Simulation summary

1. InAl3P4 (space group No. 160), with the lattice vectors of InAl3As4: rSCAN electron effective mass m* 0.35 m_0
2. Ti4Al3 (space group No. 191): r²SCAN ΔEf -0.4 eV atom⁻¹
3. SrSb (space group No. 194), gap: own, wavelength: 589, thickness: 500: r2SCAN with independent particles and r2SCAN's gap, where absorption reaches 1 per μm photon energy at α = 1 × 10⁴ cm⁻¹ 0.52 eV
4. 2H-zinc sulphide, biaxially strained by -0.8% in the (0001) plane: HSE03 theoretical energy band gap 3.3 eV; vs measured: unstrained ZnS (2H, P63mc): band gap 3.91 eV (2 K, gap at Gamma)
5. Mn2AsBr (space group P-3m1): r2SCAN+U+rVV10 ρ_calc 4.85 g/cm³
6. VO (vanadium monoxide) (space group No. 36): r2SCAN+U+rVV10 saturation magnetisation μ_0M_s 0.00 T, magnetic energy difference ΔE = E_other − EFM (lowest-energy other order) -424 meV per magnetic atom
7. Rb2PtC2 (space group No. 164), biaxially strained by +1.5% in the (0001) plane: PET-OMat-S (machine-learned potential) strain energy 2.041 meV per atom, mean in-plane stress (negative in compression) 0.775 GPa
8. Y3Sc2Ge3 (space group No. 8): r²SCAN maximum on-site magnetic moment 0.08 Bohr magnetons, saturation magnetisation μ_0M_s 0.03 T, magnitude of the spin polarization at the Fermi level 4 %, magnetic energy difference ΔE = E_other − EFM (lowest-energy other order) 1 meV per magnetic atom
9. Ca2ZnGa2 (space group No. 63): r2SCAN+rVV10 net magnetization 0.0 μB/atom
10. AuPS4 (space group P42/mcm): PBE average volume per atom 42 Å3/atom; vs measured: AuPS4 (P-1): volume 26.50 Å³/atom (diffraction)
11. Rb2Cu3O4 (space group No. 166): r²SCAN ΔEf -1.0 eV atom⁻¹
12. Ba2PaP3 (space group No. 12): r2SCAN+rVV10 net magnetization 0.0 μB/atom